First-principles data

Compound; Space group; System; measured; Functional; Mean atomic volume [Å³/atom]
AlO4W; Cmmm, orthorhombic; -; AlO4W (C2/m): volume = 9.78 Å³/atom (diffraction); vdW-DF-cx; 10.0
Cu2F8Y; I422, tetragonal; -; -; r2SCAN; 13.1
ferroelectric sodium nitrite; -; -; volume = 13.00 Å³/atom (30 K, diffraction); PBEsol+D3(BJ); 12.8
CuSrTe3Y; Pnma, orthorhombic; -; -; r²SCAN+rVV10; 29.4
S4Sn2TeTl2; C2/c, monoclinic; -; -; r²SCAN+rVV10; 27.7
Ca2GeI6; P-31m, trigonal; -; -; r²SCAN+rVV10; 38.8
BiErPd; F-43m, cubic; -; -; HSE06; 24.3
I18Pb8RuTb18; P-3m1, trigonal; -; -; r²SCAN+rVV10; 34.9
tetraarsenic pentasulfide; P2_1, monoclinic; -; As4S5 (P21/m): volume = 25.17 Å³/atom (diffraction); PET-OMAD-S+D3(BJ) (machine-learned potential); 21.8
BiCrS3; P2_1/m, monoclinic; -; -; r²SCAN+rVV10; 21.9
paramontroseite VO2; Pnma; -; volume = 11.21 Å³/atom (diffraction); r2SCAN; 10.6
Y5NiSe4; I4/m; -; -; r2SCAN; 23.9
Fe3Pt12Al; P4/mmm; +1.5% biaxial strain in the (001) plane; -; MACE-MPA-0 (machine-learned potential); 15.2
Hf4PtPd; P4/mmm; +1.2% uniaxial strain along [001]; -; TM; 19.0
niobium monoarsenide; Cmcm, orthorhombic; -; NbAs (I41md): volume = 17.39 Å³/atom (diffraction); r2SCAN; 17.2
AlAsIn2N2; P3m1, trigonal; -; -; r2SCAN; 17.5